| Compound | Space group | System | Theory | Result | experiment |
|---|---|---|---|---|---|
| PtTcB | R-3m | - | LDA | TDDFT absorption depth at 30.4 nm 11.0 nm; TDDFT absorption depth at 58.4 nm 4.5 nm; TDDFT reflectance at 30.4 nm 1.56 %; TDDFT reflectance at 58.4 nm 32.9 % | - |
| InPb2F7 | Cm | - | r2SCAN+rVV10 | ρ 7.41 g cm⁻³; ΔE vs. competing phases 37 meV/atom; E_coh per atom 4.20 eV per atom | - |
| Zn2MgO3 | I-4m2 | ε_[001] = +4.5%, uniaxial | PET-MAD-S 1.6 (machine-learned potential) | mean atomic volume 12 A^3/atom | - |
| Ag2Sc | I4/mmm | - | PBEsol | resistivity of a square wire of width 8 nm at room temperature 22.6 μΩ·cm | - |
| WVNaO6 | P3 | compare: mixture | PBEsol | GGA-PBEsol atomic volume 12.59 A^3/atom; PBEsol formation energy -2.245 eV per atom | - |
| NbTaCuSe4 | P2/m | - | r2SCAN+rVV10 | incompressibility 89 GPa; G-modulus 44 GPa; Young modulus 114 GPa | - |
| wurtzite BP | - | ε_[0001] = +3%, uniaxial | GFN1-xTB (tight binding) | mean atomic volume 12 A^3/atom | unstrained BP (F-43m): volume = 11.68 Å³/atom (diffraction) |
| ordered Sr0.5Ca0.5Br0.5Cl1.5 | R3m | - | MACE-MPA-0 (machine-learned potential) | formation energy per atom -2.4 eV per atom | - |
| YRbCs2F6 | Fm-3m | - | r²SCAN | ρ 4.09 g cm⁻³; ΔE vs. competing phases 11 meV/atom; E_coh per atom 4.72 eV per atom | - |
| ordered Rb0.5Li1.5S | P-3m1 | - | r2SCAN+rVV10 | theoretical minimum vertical gap between the valence and conduction bands 3.77 eV | - |
| ZnSiN2 | R3m | - | PBEsol | mean atomic volume 10 A^3/atom | - |
| Sn2NiLi2 | I4/mmm | - | r²SCAN | net magnetization 0.0 μ_B/atom | - |